CePdGa6 (space group P4/mmm) was studied in r²SCAN (remark: the magnetic order is undecided), where its magnetic moment per atom equals 0.1 Bohr magnetons per atom. In the lab, it shows a saturation moment per atom of 0.1375 μB (layered tetragonal, single crystal, in a saturating field, 2 K, SQUID magnetization).
Europium incorporated on the antimony sublattice in Sb2O3 (space group #56) (in the growth that favours it most) was studied in r2SCAN with HSE06 band edges (remark: further charges may be stable), where its defect formation energy E^f for a mid-gap Fermi level equals 1.25 eV.
Within PBEsol, ordered Sn0.375Si0.125Ge0.5 (space group Amm2) (-0.5% (100) biaxial strain) is found to have a DOS near EF (about ±0.2 eV) of 0.081 states/eV per atom, a strain energy Es of 0.442 meV/atom and a mean in-plane stress (negative in compression) of -0.553 GPa.
Within r²SCAN, HoSeF (space group Pnma) is found to have an rms vibrational amplitude of Ho in the a direction at 298 K of 0.099 Å, an rms displacement of Ho along the b axis at 298 K of 0.078 Å, an rms displacement of Ho along c at 298 K of 0.102 Å, an rms vibrational amplitude of Se in the a direction at 298 K of 0.090 Å, an rms displacement of Se along the b axis at 298 K of 0.100 Å and an rms displacement of Se along c at 298 K of 0.106 Å.
Zr2Rh4Zn3 (space group C2/m) was studied in r²SCAN, where its average interband dielectric loss factor ε″ over the 800–2500 nm band equals 35.
Ca3Mg (space group P-6m2) was studied in LDA, where its formation enthalpy equals 0.0 eV/atom.
6H SiC(0001)B grown on cubic ZnGa2O4(111) was studied in r2SCAN+rVV10, where its work of separation per unit area equals 4.16 J m-2 and its smallest cross-interface atomic separation equals 1.69 Å.
MgSb4Te7 (space group P-3m1) was studied in r2SCAN+rVV10 shifted to the HSE06 gap, where its static refractive index n(0) equals 5.31, its high-frequency dielectric constant ε∞ equals 28.2, its optical constant n at 589 nm equals 5.87, its birefringence Δn at long wavelengths equals 0.446, its birefringence at 589 nm equals 2.114 and its direct absorption onset at α = 1 μm⁻¹ equals 0.69 eV.
InGa6N5As2 (space group R3m) was studied in MACE-MPA-0 (machine-learned potential), where its C11 equals 142.2 GPa, its C12 equals 52.52 GPa, its C13 equals 20.87 GPa, its C33 equals 80.23 GPa and its C44 equals -0.45 GPa.
Within r2SCAN+rVV10, the (0 0 1) surface of Rb2PdSe2 (space group Immm) (Rb termination above PdSe2) is found to have a surface energy σ of 0.5 J m-2.
Within r²SCAN, Mn4Pd15Bi (space group P4/mmm) is found to have a largest on-site spin moment (sphere-integrated) of 4.20 Bohr magnetons.
Within r2SCAN+rVV10, La3PtBi (space group Pnma) is found to have a V/N of 32 Å3/atom.
Within r2SCAN+U, the (0 1 0) surface of Ba4Mn3O10 (space group Cmce) (BaO termination above Mn) is found to have an outward relaxation of surface Ba atoms relative to the slab center of -0.10 Å and an outward relaxation of surface O atoms relative to the slab center of -0.03 Å.
The (10-12) surface of CaZn2P2 (space group P-3m1) (a half-occupied layer of Ca termination above Zn, from the bulk band edges) was studied in HSE06, where its surface IP equals 3.6 eV. Measurements on CaZn2P2 (P-3m1) find a surface ionisation energy of 5 eV (powder, photoelectron yield spectroscopy).
Within r2SCAN+U, MnSn(PO4)2 (space group P21/m) (at 300 K) is found to have a grain-interior phonon thermal conductivity parallel to a at 100 nm grain size of 3.4 W/(m·K), a single-grain lattice thermal conductivity κl (b axis, 100 nm grain) of 3.9 W/(m·K) and a c-axis lattice thermal conductivity of a single 100 nm grain of 2.8 W/(m·K).
Within r²SCAN, MgGeP2 (magnesium germanium phosphide) (space group P-4m2) is found to have a hole eff. mass (ab plane) of 0.47 m_0 and a hole effective mass along the c axis of 1.5 m_0.
Cu(111) on a GaN(10−10) substrate was studied in r2SCAN+rVV10 (remark: this method failed its lab check), where its interface separation energy equals 1.95 J m-2, its Wad (capped at 2γ_metal) equals 1.95 J m-2 and its wetting angle θ equals 87 °.
Within r²SCAN, AcGaRuO6 (space group P-31c) is found to have an average partial charge on gallium by Bader partitioning of 2.01 e, an average partial charge on actinium by Bader partitioning of 2.43 e, an average partial charge on ruthenium by Bader partitioning of 2.27 e and an average partial charge on oxygen by Bader partitioning of -1.12 e.
BaNiRuGe2 (space group I-4m2) was studied in r²SCAN, where its shear modulus equals 40.6 GPa, its tensile modulus equals 102 GPa, its Poisson's ratio ν equals 0.26, its ρ equals 7.06 g cm⁻³, its hydrostatic bulk modulus equals 66.5 GPa and its Ranganathan–Ostoja-Starzewski anisotropy index equals 0.98.
Within LDA, CoNiAlSi2 (space group P2/c) is found to have a DOS near EF (about ±0.4 eV) of 0.229 states/eV per atom.
ScPt5Ga (space group P4/mmm) was studied in r²SCAN, where its shear modulus equals 82.0 GPa, its tensile modulus equals 216 GPa, its Poisson's ratio ν equals 0.32, its ρ equals 16 g cm⁻³, its hydrostatic bulk modulus equals 198 GPa and its Ranganathan–Ostoja-Starzewski anisotropy index equals 0.37.
Sn5Se4 (space group P21/c) was studied in r2SCAN+rVV10, where its specific isochoric heat capacity cv at T = 298 K equals 0.240 J/g·K.
Within r2SCAN+rVV10, CdAs2 (cadmium diarsenide) (space group P41212) is found to have an energy offset between the first and second valence bands of 0.00 eV.
Cr4SnS8 (space group F-43m) (noncoplanar tetrahedral spin state) was studied in PBEsol, where its magnetic moment per atom equals 0.0 Bohr magnetons per atom.